Simulation summary

With r²SCAN, we obtain for orthorhombic antiperovskite Ca3OSi (Pnma) a cell volume per atom of 20.8 Å³ per atom. Experimentally, it has a volume of 20.98 Å³/atom (diffraction).

Calculations on LaRh2GaGe (I4mm) with r²SCAN yield a ħω_p of 4.31 eV, an RMS Fermi velocity of 4.96 ×10⁵ m/s, an interconnect figure of merit ρλ of 15.3 ×10⁻¹⁶ Ω m², a lowest plasma frequency ω_p of 3.35 eV, a maximum Drude plasma frequency of 5.77 eV and a resistivity × MFP along the best axis of 9.08 ×10⁻¹⁶ Ω m².